Computed values

Al2BeO4 [Fd-3m] by r²SCAN → electronic permittivity by r2SCAN 2.99
Ba2WO5 [P4mm] by r²SCAN → electronic permittivity by r2SCAN 3.62
SnAl2O5 [Cmcm] by r²SCAN → electronic permittivity by r2SCAN 3.25
Tl4SiS4 [Cc] by r²SCAN → electronic permittivity by r2SCAN 7.25
Be2MgN2 [P-3m1] by r²SCAN → electronic permittivity by r2SCAN 4.37
CdCuAgGeSe4 [I-4] by r²SCAN → electronic permittivity by r2SCAN 11.52
Th3Ca3F16 [P321] by r²SCAN → electronic permittivity by r2SCAN 3.15
inverse spinel SnZn2O4 [Imma] by r²SCAN → electronic permittivity by r2SCAN 4.05; vs measured: SnZn2O4 (Fd-3m): electronic permittivity 4.06 (film, optical reflectance)
Ti3Ca2O8 [C2/m] by r²SCAN → electronic permittivity by r2SCAN 4.44
Rb3SeS2 [Pbam] by r²SCAN → electronic permittivity by r2SCAN 3.85
spinel ZnIn2O4 [Fd-3m] by r²SCAN → electronic permittivity by r2SCAN 4.22
ScCuS2 [P3m1] by r²SCAN → electronic permittivity by r2SCAN 9.34
ZnB2O4 [I-4] by r²SCAN → electronic permittivity by r2SCAN 3.16
VInO4 [I4_1/a] by r²SCAN → electronic permittivity by r2SCAN 5.31
calcite-type GaBO3 by r²SCAN → electronic permittivity by r2SCAN 3.46